Simulation summary

Ba4Cu4TeSSe4 in P-1 by MS2 (remark: doubtful: it includes the strain energy of another functional's geometry) → formation energy -1.1 eV per atom
rhombohedral Ni3MoO6 in R3 by r²SCAN → formation energy -1.5 eV per atom
tetragonal TaNbWAl in P4mm, 1/1 SL by MS-B86bl (remark: doubtful: it includes the strain energy of another functional's geometry) → formation energy -0.1 eV per atom
monoclinic Zn2Ga2S5 in P2_1 by r²SCAN → formation energy -0.9 eV per atom
Ba2Pt9Al16 in Immm by r²SCAN → formation energy -1.0 eV per atom
tetragonal K2SrIn in P4/mmm by GGA-PBEsol → formation energy 0.1 eV per atom
Ru3Sn7 in Im-3m by GGA-PBEsol → formation energy -0.2 eV per atom
hexagonal WB4 in P6_3/mmc by optB88-vdW → formation energy -0.2 eV per atom
triclinic Ba23Sr6CuO30 in P1 by PBE0 → formation energy -2.5 eV per atom
orthorhombic Sc3SeP2 in Immm by HSE → formation energy -1.8 eV per atom
orthorhombic C6H2Cl4InN2S4 in Cmcm by r2SCAN+rVV10 → formation energy -0.2 eV per atom
tetragonal ordered Hf0.5Ti1.5P in I4mm by HSE (remark: doubtful: it includes the strain energy of another functional's geometry) → formation energy -1.2 eV per atom
monoclinic SrMgZnN2 in C2/m by r²SCAN → formation energy -0.5 eV per atom
SrZrO3 in Pnma by BEEF-vdW → formation energy -3.3 eV per atom [experiment: formation enthalpy -1768 kJ/mol (orthorhombic perovskite, powder, 298.15 K, emf third-law analysis combined with binary oxide data)]
SrCaZn2In2 in P-3m1 by r²SCAN → formation energy -0.5 eV per atom
hexagonal Zr8Te in P-6m2 by r²SCAN → formation energy -0.1 eV per atom
tetragonal Rh5Zn4In in P4/mmm by r²SCAN → formation energy -0.5 eV per atom
tetragonal Ba2PdAu3Bi4 in P-4m2 by r2SCAN+rVV10 → formation energy -0.6 eV per atom
Si2Te in P2/c by optB86b-vdW → formation energy 0.1 eV per atom
BaY2Mg9 in R-3m by r²SCAN → formation energy -0.1 eV per atom
monoclinic MgAg2SiSSe3 in Cm by GGA-PBEsol → formation energy -0.5 eV per atom
trigonal In2Se in P-3m1 by r2SCAN+rVV10 → formation energy -0.4 eV per atom
RbRu2(P2O7)2 in P-1 by r²SCAN → formation energy -2.0 eV per atom
rhombohedral CaHfO3 in R3c by HSE → formation energy -3.5 eV per atom [experiment: CaHfO3 (Pnma): formation enthalpy -433 kcal/mol, or -3.755 eV/atom (298 K)]